First-principles data

crystal, space group, case, expt., functional, remark, result
Y2CoGa4Ge2, I4/mmm, -, -, DFT (r2SCAN), -, reflectance trough wavelength 510 nm; reflectivity at the dip wavelength 47 %
fcc Co(110) deposited on orthorhombic PtO2(010), -, -, -, r²SCAN+rVV10, -, shortest distance across the interface 1.84 Å; interface dipole barrier -2.89 eV
Tl4La3CeSe8, R-3m, -, -, r²SCAN+rVV10 shifted to the HSE06 gap, -, calculated onset–gap separation (E_onset − E_gap) 1.71 eV; photon energy hν at the 10 per micron onset of direct absorption 4.26 eV; direct-transition absorption coefficient α(589 nm) 0.00 per μm; ideal solar conversion efficiency of a 0.5 micron thick PV cell without phonon-assisted absorption 3.1 %
Sr6N3Cl2F, P-3m1, -, -, r²SCAN shifted to the HSE06 gap, -, ordinary refractive index at 589 nm 2.16; index of refraction along c at a wavelength of 589 nm 2.17
KCuC2, P4/mmm, -, -, rev-vdW-DF2, -, lowest zone-centre optic mode frequency (negative when imaginary) 47.79 cm⁻¹
Ge3Si7, Imm2, +0.5% uniaxial strain along [010], -, SevenNet-l3i5 (machine-learned potential), -, lowest zone-centre optic mode frequency (negative when imaginary) 74.28 cm⁻¹
Pb2InI5, I4/mcm, -, -, r²SCAN and r²SCAN+rVV10, -, optical dielectric constant 7.40; refraction index 2.72; birefringence Δn 0.172; below-gap reflectance 0.214; electronic polarisability 48.1 Å³ per formula unit; highest polar longitudinal optical phonon frequency 120 cm⁻¹
SmCrO3, Pnma, -, -, r²SCAN+U, -, rms displacement of O along the a axis at 298 K 0.072 Å; root-mean-square displacement of oxygen atoms along b at 298 K 0.072 Å; 298 K rms displacement ⟨u_c²⟩^(1/2) of oxygen atoms 0.071 Å
SrEu(CN2)I2, Cm, -, -, DFT (r2SCAN), -, E above hull 1 meV per atom; cohesive energy Ec 4.76 eV atom⁻¹; density 4.35 g/cm^3; heat of formation with spin-orbit effects included -1.366 eV atom⁻¹
SrCaIn4Sb2As2, P21/m, -, -, HSE06+D3, -, calculated min. direct gap 0.17 eV; density 5.68 g/cm^3; decomposition energy ΔEd (compound minus competing phases) 26 meV per atom
YCuSe2, C2/m, copper-site vacancy, -, r²SCAN with HSE06 band edges, -, E(0/1-) - E_VBM 0.04 eV; E_CBM - E(0/1-) 1.93 eV
Er2SiBr2, P-3m1, -, -, r²SCAN+rVV10 shifted to the HSE06 gap, -, ordinary refractive index at 589 nm 1.85; index of refraction along c at a wavelength of 589 nm 3.12
NbWMo2Co12, Imm2, -, -, DFT (r2SCAN), -, N(E) within ~0.4 eV of EF 0.644 states/eV per atom; electron spin polarization in an energy window around EF -4.20 %; maximum site-projected spin moment 0.748 μB
orthorhombic CaAg(111) deposited on zinc-blende AlSb(110), -, -, -, r²SCAN+rVV10, -, shortest distance across the interface 2.56 Å; interface dipole barrier -1.14 eV
BaCu2InS4, I-42m, -, -, hybrid DFT (HSE06), -, calculated Eg 0.00 eV
ZrVIr, Amm2, -, -, DFT (r2SCAN), -, L* (CIELAB colour) 81; a* 0.00; CIELAB b* 3; colour coordinate C* (CIELAB) 3
CuZn2GaTe4 (001) surface, I-42m, terminated by a half layer of Zn over 2 Te, -, r²SCAN+rVV10, -, surface energy σ 0.58 J/m^2
CaScInO4, Pnma, -, -, hybrid DFT (HSE06), -, calculated Eg 4.74 eV
Sr2MgH6, P-3m1, -, -, hybrid DFT (HSE06), -, calculated Eg 3.72 eV
DyAlO3 perovskite, -, at a temperature of 300 K, -, DFT (r2SCAN), -, median mean free path of heat carriers 94 nm; median phonon group velocity (heat-carrying modes) 3.3 km s⁻¹; median lifetime of heat-carrying phonons 25 ps
Ba2YNbO6, Fm-3m, under uniaxial strain of +1% in the [111] direction, "unstrained Ba2YNbO6 (Fm-3m): band gap 3.8 eV (powder, diffuse reflectance)", GW (G0W0 from PBE), -, calculated Eg 4.44 eV
Rb7Au5O2, Immm, electrons, -, r²SCAN + spin-orbit coupling, "The undoped crystal's own electrons and holes change the coefficient by 10 μV/K or more up to 10¹⁸ per cm³ at 900 K, and the second set's often at heavier doping and lower temperature too. Those values hang on the gap, and on giving electrons and holes the same relaxation time. r2SCAN usually makes a gap too narrow", S at carrier concentration 1e+18 cm⁻³ and T = 600 K -481 μV K⁻¹; S at carrier concentration 1e+19 cm⁻³ and T = 600 K -290 μV K⁻¹; S at carrier concentration 1e+20 cm⁻³ and T = 600 K -133 μV K⁻¹; S at carrier concentration 1e+21 cm⁻³ and T = 600 K -46 μV K⁻¹
MnSeS, R3m, -, -, r²SCAN+rVV10, -, valence-band separation Ev1 − Ev2 within the VBM spin channel 0.03 eV
K2BaSnTe4, I-42m, -, -, DFT (r2SCAN), -, calculated Eg 1.21 eV
In(001)/single-layer ZrS2 junction, -, -, -, r²SCAN+rVV10, -, unrelaxed separation energy per unit area 0.553 J/m^2; interlayer spacing at the contact 2.896 Å; contact work function 4.069 eV; change in vacuum level upon adsorption of the 2D material 1.204 eV
TaNiSi, F-43m, at 15 GPa, -, DFT-PBEsol, without LO-TO splitting, highest phonon wavenumber at q = 0 (without LO–TO splitting) 349 cm⁻¹
Y8Sn3BiTe4, R-3m, -, -, r²SCAN+rVV10, -, shear modulus 37.0 GPa; modulus of elasticity in tension 91.9 GPa; Poisson ratio 0.24; density 6.19 g/cm^3; modulus of hydrostatic compression 59.5 GPa; universal anisotropy index (5G_V/GR + KV/KR − 6) 1.0
I-42d CdSnAs2(101) on I4/mmm Ba2ZnN2(110), -, -, -, r²SCAN+rVV10 with HSE06 band edges, -, barrier height for holes going from CdSnAs2 to Ba2ZnN2 0.30 eV; barrier height for electrons going from Ba2ZnN2 to CdSnAs2 -0.69 eV
hafnon (HfSiO4), -, complex of substitutional aluminum on the silicon site and substitutional phosphorus on the silicon site, -, hybrid DFT (HSE06), Al_Si–P_Si(-2) has rearranged away from the named sites, magnetic moment (q = -2) 0 μB
FrLuHgS3, Cmcm, -, -, r²SCAN+rVV10, -, formation energy per atom -1.46 eV atom⁻¹
La3MnBi5, P63/mcm, -, -, r²SCAN+rVV10, -, single-crystal elastic constant C11 86.5 GPa; single-crystal elastic constant C12 47.3 GPa; single-crystal elastic constant C13 35.5 GPa; single-crystal elastic constant C33 94.9 GPa; single-crystal elastic constant C44 16.0 GPa
Ir4In3Pb3, P2/m, 1 + 1 superlattice, -, LAK, -, N(E) within ~0.4 eV of EF 0.404 states/eV per atom